DFT results

cubic Ti3GaH (Pm-3m, No. 221)
functional: r²SCAN
absorption of a small sphere in water (400 to 700 nm): 17 μm²/μm³
absorption of a small sphere in water (700 to 1350 nm): 4.8 μm²/μm³

PtGa2–AlAs(001) interface
functional: r2SCAN with HSE06 band edges
remark: this method failed a lab check: a barrier's change between two contacts on one III–V crystal; this method failed a lab check: a barrier's change between two nitrides or other such compounds on Si or Ge
electron barrier: 0.975 eV
hole barrier: 1.02 eV

tetragonal FeCuC5N6O (I4mm, No. 107), -1.2% biaxial strain in the (001) plane
functional: r2SCAN+rVV10
largest spin moment on one atom: 0.722 μB
energy relative to the unstrained cell: 3.307 meV/atom
mean in-plane stress, positive in tension: -2.353 GPa

orthorhombic V5Cr (Cmmm, No. 65)
functional: r²SCAN
net magnetic moment: 0.20 μB per atom

(11-23)-oriented rhombohedral TlLuF6 surface (R-3, No. 148)
functional: r²SCAN
surface ionization energy: 8.51 eV

HfTiN2 (I41/amd)
functional: r²SCAN
plasma energy: 7.3 eV
root mean square Fermi speed: 0.76 ×10⁶ m/s
coupling weighted logarithmic mean phonon energy: 24 meV
coupling weighted root mean square phonon energy: 34 meV
lambda times mean square phonon energy: 1100 meV²
phonon energy below which half of lambda lies: 22 meV

monoclinic SrBiF7 (P21/m, No. 11), at 300 K
functional: r²SCAN
frequency below which heat is carried in 100 nm grains (50%): 57 cm-1
frequency below which heat is carried in 100 nm grains (90%): 290 cm-1

tetragonal Sr4CdS5 (I4/mmm, No. 139)
functional: PBEsol
bulk modulus: 56 GPa

ZnSe (Fm-3m), electrons
functional: HSE06 with spin–orbit coupling
highest power factor over relaxation time (300 K): 2.7 ×10¹⁰ W/(m K² s)
highest power factor over relaxation time (600 K): 8.8 ×10¹⁰ W/(m K² s)
highest power factor over relaxation time (900 K): 17 ×10¹⁰ W/(m K² s)

film of SrF2(110) on Mg2Sn(110), lattice match 2
functional: r2SCAN+rVV10
work of separation: 0.760 J/m²
shortest distance across: 1.90 Å
interface dipole: -2.38 eV

tetragonal AgCuMgSiSe4 (I-4, No. 82)
functional: r²SCAN
density: 4.774 g/cm³
mean distance to the nearest neighbour: 2.393 Å
lattice constant a: 5.772 Å
lattice constant c: 11.27 Å
mean distance from the Mg site to its 4 nearest neighbours: 2.615 Å

orthorhombic Ca3GeO4Cl2 (Pnma, No. 62)
functional: r²SCAN
electrons per atom (filled shells, Ge 4s): 0.5
band centre from the valence band top (filled shells, Ge 4s): -5.93 eV
electrons per atom (filled shells, Ge 4p): 1.0
band centre from the valence band top (filled shells, Ge 4p): -3.21 eV
electrons per atom (filled shells, O 2p): 5.2
band centre from the valence band top (filled shells, O 2p): -1.53 eV

Fm-3m Ir(111) on Pnma Sr2Ge(010)
functional: r2SCAN+rVV10
shortest distance across: 2.52 Å
interface dipole: 3.37 eV

orthorhombic TlAlNP (Pmc21, No. 26)
functional: PBEsol
lowest optical phonon at the zone centre (negative if imaginary): 49.42 cm⁻¹

tetragonal Gd2O2Te (I4/mmm, No. 139)
functional: r²SCAN
mean phonon frequency (Gd): 129 cm-1
mean phonon frequency (O): 413 cm-1
mean phonon frequency (Te): 84 cm-1

Pr5GeSi2 (I4/mcm)
functional: r²SCAN
mean Bader charge (Pr): 1.08 e
mean Bader charge (Ge): -2.03 e
mean Bader charge (Si): -1.67 e

sellaite (MgF2), on the r2SCAN structure
functional: LC-ωPBE
calculated least direct gap: 15.30 eV
experiment: band gap = 12.4 eV (reflectance)

trigonal HfSnSe2Te2 (P3m1, No. 156)
functional: MS2
density of states within about 0.4 eV of the Fermi level: 0.235 states/eV per atom

K2PaTaO6 (P4mm)
functional: r²SCAN
electron mass (in the ab plane): 27 m_e
electron mass (along c): 18 m_e

Mg2LaSmCu4 (P-6m2), +0.5% uniaxial strain along [0001]
functional: optB88-vdW+U
density of states within about 0.2 eV of the Fermi level: 1.352 states/eV per atom
spin polarisation near the Fermi level: 56.19 %
largest spin moment on one atom: 5.432 μB

rhombohedral Sm2YAu3Sb4 (R-3m, No. 166)
functional: r²SCAN
volume: 26.7 Å³ per atom

(100)-oriented orthorhombic Ti5WGe2Si2 surface (Cmmm, No. 65), 7.1 Å film
functional: HSE06
work function: 3.87 eV

(011)-oriented triclinic Hg3Bi4Sb2 surface (P-1, No. 2)
functional: r2SCAN+rVV10
surface energy: 0.44 J/m²

HfAuGa (F-43m)
functional: r²SCAN
mean Bader basin volume (Hf): 14.9 Å³
mean Bader basin volume (Au): 27.3 Å³
mean Bader basin volume (Ga): 18.1 Å³

monoclinic Na3Sc(BO3)2 (P21/c, No. 14)
functional: r²SCAN
isochoric specific heat at 298 K: 0.904 J/(g K)

Mg(H2PO4)2·2H2O (P21/c)
functional: r2SCAN+rVV10
isochoric specific heat at 298 K: 1.00 J/(g K)

(001)-oriented orthorhombic TaNb11 surface (Immm, No. 71), top layer 4 Nb, then TaNb3
functional: r²SCAN
tensile surface stress averaged over directions: 1.1 N/m

monoclinic Mg3InSn (P21/m, No. 11), Sn-119 Mossbauer data
functional: r²SCAN
isomer shift against CaSnO3 or SnO2 (Sn): 2.50 mm/s
quadrupole splitting (Sn): 0.96 mm/s
field gradient Vzz (Sn): -10.8 ×10²¹ V/m²
field gradient's asymmetry (Sn): 0.63

LuInS2 (R3m), on the lattice of LuInSe2
functional: PET-OMAD-S (machine-learned potential)
lowest optical phonon at the zone centre (negative if imaginary): 33.57 cm⁻¹

tetragonal V5GaAl2 (I4/mmm, No. 139)
functional: r²SCAN
mean interband ε2 from 800 to 2500 nm: 42

orthorhombic Cu2HgZrSe2Te2 (Fmm2, No. 42), -1% biaxial strain in the (100) plane
functional: r2SCAN+D3(BJ)
calculated smallest direct gap: 0.367 eV

monoclinic Ni8Si2P (C2/m, No. 12)
functional: r²SCAN
width of hyperbolic range: 0.00 eV
mean interband ε2 from 800 to 2500 nm: 36